Simulation summary

Task: estimate the r²SCAN result for Au3PtCa2Ba (space group Imm2, no. 44).
Answer: average volume per atom 25.9 Å3/atom

Task: estimate the r²SCAN result for Pb6RhLi (space group R-3, no. 148).
Answer: crystallographic density Dx 10.06 g/cm³, decomposition energy (negative if stable) 84 meV atom⁻¹, cohesive energy of the solid 3.06 eV per atom and density of states at the Fermi level 0.44 per eV per atom

Task: estimate the r2SCAN+rVV10 result for Pb2IF3 (space group P4/nmm, no. 129).
Answer: εs 37.9

Task: estimate the r2SCAN+rVV10, for the best-conducting or the mean polarisation result for TaHg4Cl6 (space group C2/m, no. 12).
Answer: lowest plasmon energy for the electric field along the most conductive direction or averaged over directions 2.64 eV

Q: What does r²SCAN give for delafossite ScAgO2 (space group R-3m, no. 166)?
A: The formation enthalpy is -2.51 eV per atom.

Task: estimate the r²SCAN result for LaThZn2 (space group P4/mmm).
Answer: formation enthalpy -0.25 eV per atom

Task: estimate the r2SCAN+rVV10 result for MnFeO3(OH) (space group Pm).
Answer: shear modulus μ 118 GPa and Young's modulus E 291 GPa

Q: What does r2SCAN+rVV10 give for HfPaTe4 (space group P2/m, no. 10)?
A: The average volume per atom is 33.7 Å3/atom.

Q: What does r2SCAN+rVV10 give for YLaSiI2 (space group C2/m, no. 12)?
A: The ωp,max is 3.04 eV and the maximum-to-median ratio of the three principal plasma frequencies is 3.7.

Q: What does G0W0 from r2SCAN (with r2SCAN's spin-orbit coupling added) give for SnCsIBr2 (space group P4/mbm, no. 127)?
A: The calculated smallest direct gap from G0W0 with spin-orbit coupling is 1.31 eV and the calculated energy difference between the lowest direct and fundamental quasiparticle gaps (G₀W₀ including spin–orbit coupling) is 0.00 eV.

Q: What does r²SCAN give for TiBaF6 (space group R-3m, no. 166)?
A: The self-trapping energy EST for electrons is 1.37 eV, the self-trapped electron level depth is 2.82 eV and the electron hopping activation energy Ea is 0.47 eV.

Task: estimate the PBEsol result for ordered Sc0.25Al0.75N (space group P3m1, no. 156).
Answer: crystallographic density Dx 3.325 g/cm³, average nearest-neighbor distance 1.916 Å, lattice parameter a 3.199 Å, c-axis lattice parameter 10.25 Å and average Sc-site bond length (4 nearest neighbors) 2.036 Å

Q: What does r²SCAN give for B2AlAsSb2 (space group P3m1)?
A: The calculated electronic band gap is 0.90 eV.

Q: What does r2SCAN fit to orders, mean field give for Fe2S3 (space group R-3c, no. 167) (transition: Néel)?
A: The mean-field Néel temperature T_N from energy mapping is 1667 K.

Task: estimate the HSEsol result for MgZnSe2 (space group R-3m) (+2% biaxial strain in the (0001) plane, other dimensions held).
Answer: calculated electronic band gap 1.11 eV

Q: What does r2SCAN+rVV10 give for Rb2KO3N (space group I4cm, no. 108)?
A: The field-gradient asymmetry (Vxx − Vyy)/Vzz at the K nucleus is 0.00 and the ³⁹K quadrupole coupling constant CQ is 13.38 MHz.

Q: What does r2SCAN+rVV10 give for K2BaSrAs2 (space group P-6m2)?
A: The crystallographic density Dx is 4.03 g/cm³ and the cohesive energy of the solid is 3.02 eV per atom.

Q: What does PBEsol give for Au ((110) biaxial strain, ε∥ = +3%, ε⊥ = 0) (remark: doubtful)?
A: The strain energy per atom is 31.16 meV atom⁻¹.

Q: What does G0W0 with the Wannier-Mott model (from r2SCAN) give for AlZn2LiS4 (space group I-42m, no. 121)?
A: The lowest zero-momentum exciton energy EX (G0W0/BSE) is 4.64 eV.

Q: What does r2SCAN+rVV10 give for Tl4V2O6(OH)2·H2O (space group C2, no. 5)?
A: The crystallographic density Dx is 6.19 g/cm³ and the cohesive energy of the solid is 4.43 eV per atom.

Task: estimate the r2SCAN+rVV10 result for GdNa3Br6 (space group P21/c, no. 14).
Answer: formation enthalpy -1.91 eV per atom

Q: What does r²SCAN give for MnLi2N2 (space group P-3m1, no. 164)?
A: The calculated electronic band gap is 1.24 eV.

Task: estimate the PBE result for Zr2CH2 (space group P-3m1, no. 164).
Answer: magnetization M 0.00 μB per atom

Task: estimate the r²SCAN result for TiHfCN (space group P3m1, no. 156).
Answer: direction-averaged ρλ 13.15 10⁻¹⁶ Ω m², resistivity–mean free path product in the basal plane 20.26 10⁻¹⁶ Ω m², ρ0 × λ (∥ c) 7.722 10⁻¹⁶ Ω m², Poisson's ratio (Voigt–Reuss–Hill average) 0.256, isotropic aggregate VP 6.880 km s⁻¹ and transverse sound velocity vt of the polycrystalline aggregate 3.941 km s⁻¹
When TiHfCN (alloy, Fm-3m) is measured, the Poisson's ratio is 0.21 (sound velocity).